DFT results

Crystal & Space group & Case & Theory & Remark & Result & measured \\
\hline
FeGeS & P21/c, no. 14 & - & r2SCAN with spin–orbit coupling & - & VB spin splitting 0.00 meV; valence-band spin-splitting coefficient α 0.00 eV Å; conduction-band spin splitting 0.00 meV; spin-splitting coefficient αCB 0.00 eV Å & - \\
Pt5Rh5Mo2 & C2/m, no. 12 & - & r2SCAN meta-GGA & - & elastic constant C44 182 GPa; elastic constant C55 154 GPa; elastic constant C66 160 GPa; elastic constant C15 -0.8 GPa; elastic constant C25 -2.1 GPa; elastic constant C35 -0.4 GPa & - \\
CoCuTlCl4 & I-4, no. 82 & - & HSE06 hybrid DFT & - & size of the largest magnetic moment inside any cobalt atomic sphere 2.61 μ_B & - \\
ordered Ba0.5Ca0.5ZnSi & P-3m1, no. 164 & - & r2SCAN meta-GGA & - & elastic constant C11 131 GPa; elastic constant C12 19.1 GPa; elastic constant C13 33.1 GPa; elastic constant C33 67.2 GPa; elastic constant C44 39.1 GPa; elastic constant C14 6.4 GPa & - \\
Au(100)/rhombohedral CuAlO2(01-12) interface & - & - & r2SCAN+rVV10 & this method failed a lab check: work of separation & work of interfacial separation 1.06 J m⁻² & - \\
HgPd3 & I4/mmm, no. 139 & - & r2SCAN meta-GGA & - & CIELAB lightness 81; colour parameter a* 2; CIE 1976 b* coordinate 6; C* value in CIELAB color space 6 & - \\
zircon-type VScO4 & - & Li atom occupying a vanadium lattice site, 1 out of 8 & HSE06 hybrid DFT & - & calculated largest Eg near the Fermi energy 3.009 eV; calculated gap between the highest occupied and lowest unoccupied levels 3.009 eV; net spin magnetic moment per cell 4 μ_B; highest spin moment of any atom 0.817 μ_B & undoped VScO4 (I41/amd): optical gap = 3.49 eV (77 K, lowest band of the luminescence excitation spectrum) \\
SnMoV2 & P4/mmm, no. 123 & - & r2SCAN meta-GGA & - & real part of the dielectric function at 633 nm 11; Im(ε) at 633 nm 30 & - \\
K3SbO4 & P-43n, no. 218 & - & HSE06+BSE & - & binding energy of the lowest zero-momentum exciton 1.860 eV; energy of the first bright exciton 3.338 eV; refractive index at 589 nm including excitonic effects 1.753 & - \\
TaHf2C3 & Pnma, no. 62 & - & r2SCAN meta-GGA & - & CIELAB lightness 62; colour parameter a* -3; CIE 1976 b* coordinate -9; C* value in CIELAB color space 9 & - \\
CuMoTiHf & P4mm, no. 99 & - & r2SCAN meta-GGA & - & V/N 16.3 Å^3/atom & - \\
TlCuFeBr5 & C2/c & - & r2SCAN+U+rVV10 & - & magnetisation μ0M 0.25 T & - \\
NaSr2Nb3O10 & P4/mmm & - & DFT (PBEsol) & - & V/N 14.3 Å^3/atom & - \\
Au2MnMg & Fm-3m, no. 225 & - & r2SCAN meta-GGA & - & site-resolved magnetic moment (Mn) 4.23 μ_B; site-resolved magnetic moment (Au) 0.04 μ_B & - \\
thortveitite-type Sc2Ge2O7 & C2/m, no. 12 & - & r2SCAN meta-GGA & - & distance to the convex hull 11 meV atom⁻¹; atomisation energy per atom 6.01 eV atom⁻¹; density ρ 4.20 g cm⁻³ & - \\
cristobalite-type BAsO4 & I-4 & B vacancy, in the growth that favours it most & r2SCAN with HSE06 band edges & further charges may be stable & formation energy at the VBM for charge state +3 3.43 eV; formation energy at the VBM for charge state +2 3.08 eV; formation energy at the VBM for charge state +1 3.49 eV; formation energy at the VBM for charge state 0 5.83 eV; formation energy at the VBM for charge state -1 9.02 eV; formation energy at the VBM for charge state -2 12.31 eV & - \\
Cu4CaAs2 & R-3m, no. 166 & - & r2SCAN meta-GGA & - & N_3d(EF) of Ca in states/(eV·Ca atom) 0.28; N_3d(EF) of Cu in states/(eV·Cu atom) 0.057; N_4s(EF) of As in states/(eV·As atom) 0.010; N_4p(EF) of As in states/(eV·As atom) 0.18 & - \\
SnHfO4 & Cmmm, no. 65 & N atom occupying an O lattice site, Wyckoff 4i, x = 0, y = 0.31, z = 0, growth conditions giving the defect its lowest formation energy & r2SCAN with HSE06 band edges & further charges may be stable & formation energy at the VBM for charge state 0 2.84 eV; formation energy at the VBM for charge state -1 5.19 eV & - \\
SnAg2Te2S & Cmc21, no. 36 & holes in the valence band & HSE06 with spin–orbit coupling & - & peak τ-scaled power factor σS²/τ at room temperature 9.7 ×10¹⁰ W/(m K² s); peak τ-scaled power factor σS²/τ at 600 K 19 ×10¹⁰ W/(m K² s); peak τ-scaled power factor σS²/τ at 900 K 26 ×10¹⁰ W/(m K² s) & - \\
FeMnY2 & R3m, no. 160 & - & r2SCAN with spin–orbit coupling & - & spin magnetisation 0.06 T & - \\
AgYO2 & P63/mmc, no. 194 & - & r2SCAN meta-GGA & - & mean Bader atomic volume of silver 23.8 Å³; mean Bader atomic volume of yttrium 12.6 Å³; mean Bader atomic volume of oxygen 14.8 Å³ & - \\
Mn3Cu4Ge2 & P-62m & - & r2SCAN meta-GGA & - & unscreened intraband plasma energy 4.00 eV; smallest principal Drude plasma energy ħω_p 3.81 eV; energy of the lowest plasmon mode 14.64 eV; quasi-static Q_LSPR (−ε1/ε2) at 633 nm 0.25; fraction of incident sunlight absorbed by an opaque specimen 39 %; daylight transmittance of a 10 nm film 26 % & - \\
Rh2GeSb & Pmc21 & - & r2SCAN meta-GGA & - & B0 154 GPa & - \\
PdSb2F12 & P-1, no. 2 & holes in the valence band & HSE06 with spin–orbit coupling & The holes are so heavy that they may hop rather than move in bands, which the calculation assumes & thermopower at 600 K for a doping level of 1e+18 cm⁻³ 797 uV/K; thermopower at 600 K for a doping level of 1e+19 cm⁻³ 599 uV/K; thermopower at 600 K for a doping level of 1e+20 cm⁻³ 400 uV/K; thermopower at 600 K for a doping level of 1e+21 cm⁻³ 193 uV/K & - \\